Within r2SCAN+U, CsNiO<sub>2</sub> (C2/c) is found to have a theoretical bandgap of 2.0 eV.

chalcopyrite LiGaTe<sub>2</sub> was studied in GW (G0W0 from PBE), where its theoretical bandgap equals 2.6 eV. Experiment gives it a band gap of 2.31 eV (chalcopyrite).

KInTe<sub>2</sub> (I4/mcm) was studied in DFT (PBEsol), where its Debye temperature (elastic) equals 155.8 K.

Cs<sub>4</sub>Cl<sub>3</sub>F (Pm-3m) was studied in PET-OMAD-S (machine-learned potential) (remark: doubtful: the cell and its end members may not have kept one structure), where its energy of mixing ΔE<sub>mix</sub> (reference states: CsF and CsCl, both in space group Fm-3m) equals 55.99 meV atom⁻¹.

Sr2MnP2 (Ibam) was studied in r2SCAN meta-GGA, where its cell volume per atom equals 25 Å³ per atom.

Na<sub>2</sub>Sb<sub>2</sub>TeSe<sub>3</sub> (Pm) (biaxially strained by -2% in the (001) plane) was studied in DFT (PBEsol) (remark: doubtful), where its average ε<sub>∞</sub> equals 13.46 and its direction-averaged n(0) equals 3.669.

PtSnI<sub>6</sub> (P4<sub>2</sub>/mcm) was studied in r2SCAN+rVV10, where its ρ<sub>calc</sub> equals 6.27 g/cm3, its decomposition energy ΔE<sub>d</sub> (compound minus competing phases) equals 245 meV atom⁻¹, its cohesive energy equals 2.36 eV atom⁻¹ and its D(E<sub>F</sub>) equals 0.81 per eV per atom.

CuAlSi2As4 (I-42m) was studied in HSE06 hybrid DFT, where its total magnetic moment per atom equals 0.0 μ_B/atom.

diamond-cubic Ge (Fd-3m) (biaxially strained by +1.5% in the (001) plane) was studied in DFT (PBE) (remark: doubtful), where its average DOS within approximately ±0.2 eV of the Fermi level equals 0.036 states/eV per atom.

Within r2SCAN meta-GGA, B2 MgY (Pm-3m) is found to have an average DOS within approximately ±0.2 eV of the Fermi level of 1.120 states/eV per atom and a ⟨v<sub>F</sub>⟩ of 3.435 10⁵ m/s.

Within AM05, B2 YZn (Pm-3m) (biaxially strained by +1% in the (001) plane) is found to have a cell volume per atom of 22 Å³ per atom. In experiments on unstrained YZn (Pm-3m), the volume is 22.56 Å³/atom (diffraction).

TlMnCl3 (Imma) was studied in r2SCAN+U+rVV10, where its ρ<sub>calc</sub> equals 4.91 g/cm3 and its decomposition energy ΔE<sub>d</sub> (compound minus competing phases) equals 11 meV atom⁻¹. Experimentally, TlMnCl3 (phase not stated) has a density of 4.76 g/cm³ (immersion in toluene).

defect chalcopyrite ZnAl<sub>2</sub>Te<sub>4</sub> was studied in PET-OMAD-S (machine-learned potential), where its shear modulus (VRH average) equals 20.31 GPa, its VRH Young's modulus equals 50.42 GPa, its C11 equals 49.05 GPa, its C12 equals 21.80 GPa, its C13 equals 24.97 GPa and its C33 equals 50.97 GPa.

Within r2SCAN+rVV10, As<sub>2</sub>TeSe<sub>2</sub> (P2<sub>1</sub>/c) is found to have a ρ<sub>calc</sub> of 5.23 g/cm3, a decomposition energy ΔE<sub>d</sub> (compound minus competing phases) of -2 meV atom⁻¹ and a cohesive energy of 2.90 eV atom⁻¹.

IrCuAl<sub>2</sub> (P4/mmm) was studied in DFT (PBEsol), where its average DOS within approximately ±0.2 eV of the Fermi level equals 0.268 states/eV per atom, its ⟨v<sub>F</sub>⟩ equals 7.135 10⁵ m/s, its shear modulus (VRH average) equals 82.59 GPa, its VRH Young's modulus equals 215.1 GPa, its C11 equals 266.6 GPa and its C12 equals 134.6 GPa.

Within DFT (PBE), zinc-blende ZnSe (biaxially strained by +2% in the (001) plane) is found to have a strain energy of 4.012 meV atom⁻¹ and a mean in-plane stress σ<sub>∥</sub> (positive = tensile) of 1.388 GPa.

Within r2SCAN meta-GGA, L11 PtCu is found to have a cell volume per atom of 14 Å³ per atom.

MnCo2B (Cmcm) was studied in r2SCAN meta-GGA, where its cell volume per atom equals 10 Å³ per atom.

Within r2SCAN with independent particles and r2SCAN's gap, where absorption reaches 1 per μm, MgCdSn<sub>2</sub>P<sub>4</sub> (I-4) is found to have an optical absorption edge taken at α = 1 μm⁻¹ of 1.42 eV.

Within PET-OMat-S (machine-learned potential), AgCu2In (P-6m2) is found to have a formation energy per atom of 0.2 eV atom⁻¹.

Within r2SCAN+rVV10, YBiTe<sub>3</sub> (P2<sub>1</sub>/m) is found to have a ρ<sub>calc</sub> of 6.43 g/cm3, a decomposition energy ΔE<sub>d</sub> (compound minus competing phases) of 29 meV atom⁻¹ and a cohesive energy of 3.83 eV atom⁻¹. Experimentally, YBiTe3 (Bi2Te2S type, R-3m) has a density of 6.7 g/cm³ (X-ray density).

Cs<sub>2</sub>LiLuCl<sub>6</sub> (Fm-3m) was studied in r2SCAN+rVV10, where its lowest optical phonon frequency at Γ equals 57 cm⁻¹ and its frequency of the highest optical mode at the Γ point (LO–TO splitting included) equals 293 cm⁻¹.

4H-BaRhO3 (P63/mmc) was studied in PBEsol+DMFT at 600 K, where its magnetic-ion character at the poorer band edge in DMFT, set to 0 if gapless or if a wide band determines the gap equals 0.0 %.

Within PBE+D3(BJ), orthorhombic SiS<sub>2</sub> is found to have a lowest zone-center optical phonon frequency (negative if imaginary) of 85.05 cm⁻¹ and an average ε<sub>∞</sub> of 4.276.